Computed values

Task: estimate the r2SCAN+U result for K2Cr3Cl2F6 (space group P21/c, no. 14).
Answer: conduction-band density-of-states effective mass 7.3 m_e, conduction band effective density of states N_c at 300 K 5e+20 cm^-3, spacing of the two lowest conduction bands in the spin channel of the CBM 0.00 eV, hole density-of-states effective mass 19 m_e, N_V (300 K) 2.2e+21 cm^-3 and ΔE to next VB (same spin) 0.00 eV

Q: What does r2SCAN+rVV10 give for Y4Ni3Bi8 (space group P-4m2, no. 115)?
A: The partial DOS of Y 4d states at E_F per eV and Y atom is 0.47, the partial DOS of Ni 3d states at E_F per eV and Ni atom is 0.67, the partial DOS of Bi 6s states at E_F per eV and Bi atom is 0.022 and the partial DOS of Bi 6p states at E_F per eV and Bi atom is 0.38.

Task: estimate the r²SCAN result for the (110) surface of Mg6Rh (space group Cmcm, no. 63).
Answer: E_surf 0.86 J m⁻²

Task: estimate the r²SCAN result for Ba2AuIn (space group P4/mmm, no. 123).
Answer: N(E_F) 0.54 per eV per atom

Q: What does r2SCAN+rVV10 give for SrNbP (space group P4/nmm, no. 129)?
A: The electric field gradient V_zz at Sr is -4.19 ×10²¹ V/m², the η_Q(Sr) is 0.00, the absolute value of eQV_zz/h at the strontium nucleus is 30.9 MHz, the highest zero-field quadrupole resonance frequency of the Sr nuclei is 5.15 MHz, the electric field gradient V_zz at Nb is 3.15 ×10²¹ V/m² and the η_Q(Nb) is 0.00.

Q: What does HSE give for Ba2Ag2Se3 (space group C2/m, no. 12)?
A: The calculated direct gap E_g^dir is 2.05 eV.

Task: estimate the r2SCAN+rVV10 result for a tetragonal WSi2(001)/orthorhombic SrGa2Te4(010) junction.
Answer: minimum interfacial distance 2.78 Å and interfacial dipole energy 1.18 eV

Task: estimate the r2SCAN+rVV10 result for AgGaTe2 (space group R3m, no. 160).
Answer: bulk modulus 46 GPa
Measurements on AgGaTe2 (I-42d) find a bulk modulus of 41.21 GPa (powder).

Q: What does r²SCAN give for K5Tl(CN2)3 (space group P1, no. 1)?
A: The ρ is 3.14 g/cm³, the energy above the convex hull of competing phases is 25 meV/atom and the crystal binding energy relative to isolated atoms is 4.34 eV atom⁻¹.

Q: What does r2SCAN+rVV10 give for (C4H8O2S2)(C4H6O4) (space group P-1, no. 2)?
A: The effective mass m_n* for electrons 14° away from [10−1] is 1.9 m_e, the effective mass m_n* for electrons 19° away from [1−10] is 2.5 m_e and the effective mass m_n* for electrons 14° away from [111] is 6.6 m_e.

Task: estimate the r²SCAN result for Zr5Al2B8 (space group P-3m1).
Answer: cell volume per atom 12.2 Å^3/atom

Task: estimate the r²SCAN result for MnPdPt4As (space group P4/mmm, no. 123).
Answer: Mn 3d electron count per atom (filled states) 5.4, manganese 3d band centre (filled states only, Fermi level at zero) -2.83 eV, Pd 4d electron count per atom (filled states) 9.3, palladium 4d band centre (filled states only, Fermi level at zero) -2.85 eV, Pt 5d electron count per atom (filled states) 9.0 and platinum 5d band centre (filled states only, Fermi level at zero) -3.29 eV

Q: What does r2SCAN+rVV10 give for ordered InSb0.5P0.5 (space group I-42d, no. 122)?
A: The single-crystal elastic constant C11 is 81.3 GPa, the single-crystal elastic constant C12 is 44.5 GPa, the single-crystal elastic constant C13 is 45.1 GPa, the single-crystal elastic constant C33 is 79.9 GPa, the single-crystal elastic constant C44 is 37.2 GPa and the single-crystal elastic constant C66 is 35.9 GPa.

Task: estimate the r²SCAN result for Ni6Ir2Si (space group C2/m).
Answer: cell volume per atom 11.5 Å^3/atom

Q: What does r²SCAN give for the (021) surface of MoAl4 (space group Cm) (ending in Al over Al and MoAl2)?
A: The vacuum work function is 4.34 eV.

Q: What does r²SCAN give for Ni6Sn2Si (space group P-62m)?
A: The total DOS at the Fermi energy calculated with SOC is 0.26 per eV per atom.

Task: estimate the r2SCAN+rVV10 result for CsLiGa2Te2S2 (space group P-1, no. 2).
Answer: ρ 4.25 g/cm³ and crystal binding energy relative to isolated atoms 3.40 eV atom⁻¹

Q: What does r²SCAN give for SrNi2Zn2 (space group I4/mmm, no. 139)?
A: The partial DOS of Sr 4d states at E_F per eV and Sr atom is 0.31, the partial DOS of Ni 3d states at E_F per eV and Ni atom is 0.59 and the partial DOS of Zn 3d states at E_F per eV and Zn atom is 0.007.

Q: What does r²SCAN give for Zr11O6 (space group P31m, no. 157)?
A: The cell volume per atom is 15.9 Å^3/atom.

Task: estimate the r2SCAN+rVV10 result for C6H7O3F (space group P1, no. 1).
Answer: electric field gradient V_zz at F 27.4 ×10²¹ V/m² and η_Q(F) 0.11

Q: What does HSE give for a substitutionally disordered alloy of CuB0.625In0.375Se2 (space group I-42d, no. 122)?
A: The calculated energy band gap is 1.79 eV.

Q: What does GGA-PBEsol give for Zn3(PO4)2 (space group R-3m, no. 166)?
A: The calculated energy band gap is 2.84 eV.

Task: estimate the r2SCAN+rVV10 result for a cubic Ge(110)/hexagonal CaP(10-10) junction.
Answer: work of separation (WoS) 1.70 J m⁻², minimum interfacial distance 2.48 Å and interfacial dipole energy 2.34 eV

Task: estimate the r²SCAN result for CuMg2O3 (space group C2/m, no. 12).
Answer: single-crystal elastic constant C11 348 GPa, single-crystal elastic constant C12 122 GPa, single-crystal elastic constant C13 82.6 GPa, single-crystal elastic constant C22 332 GPa, single-crystal elastic constant C23 104 GPa and single-crystal elastic constant C33 223 GPa